Experimental results

[experimental] TeAuBr8 (P-1, Z = 2, diffraction): cell volume V = 675.3 Å³, or 33.77 Å³ per atom
[experimental] MoC (Fm-3m, Fm-3m, Z = 4, 298 K): cell volume V = 78.02 Å³, or 9.75 Å³ per atom
[experimental] LiYbO2 (I41/amd, 16 atoms per cell, single crystal, diffraction): cell volume V = 193.7 Å³, or 12.11 Å³ per atom
[experimental] Mg3Cd (D0_19, P63/mmc, 8 atoms per cell, phase below 160 °C): cell volume V = 172.1 Å³, or 21.51 Å³ per atom
[experimental] LiInTe2 (I-42d, Z = 4): cell volume V = 510 Å³, or 31.88 Å³ per atom
[experimental] C8H5N2 (P-1, 30 atoms per cell, 298 K, diffraction): cell volume V = 295.9 Å³, or 9.86 Å³ per atom
[experimental] U (γ, bcc, Im-3m, 2 atoms per cell, high-temperature phase): cell volume V = 43.99 Å³, or 21.99 Å³ per atom
[experimental] Ta3O8 (Pmma, 44 atoms per cell, diffraction): cell volume V = 572.7 Å³, or 13.02 Å³ per atom
[experimental] NiS (NiAs type, P63/mmc, 4 atoms per cell): cell volume V = 54.41 Å³, or 13.60 Å³ per atom
[experimental] Ca5Ge6Pd6 (Im-3m, Z = 2, 293 K, diffraction): cell volume V = 676 Å³, or 19.88 Å³ per atom
[experimental] Ni2Ge (B8_1, P63/mmc, 6 atoms per cell): cell volume V = 67.77 Å³, or 11.29 Å³ per atom
[experimental] TaS2 (P-3m1, Z = 1, powder XRD refinement): cell volume V = 57.87 Å³, or 19.29 Å³ per atom